Simulation summary

At the r²SCAN+U level, NaFeIr2O8 in P2/c, monoclinic shows a volume of 12 Å³ per atom.
According to DFT-PBE, Mn2RhIr in P4/mmm, tetragonal has a volume of 13 Å³ per atom.
According to DFT-r2SCAN, Ba3SrN2F2 in Cm has a volume of 22 Å³ per atom.
According to DFT-PBE, zinc-blende CuBr has a volume of 24 Å³ per atom. Experimentally, it has a volume of 23.09 Å³/atom (diffraction).